- γ-MnSe: r²SCAN formation energy per atom -0.9 eV/atom; vs lab value: MnSe (Fm-3m): formation enthalpy -160 kJ/mol, or -0.85 eV/atom (powder, vapour decomposition)
- BrCuINa [No. 156]: r²SCAN formation energy per atom -1.0 eV/atom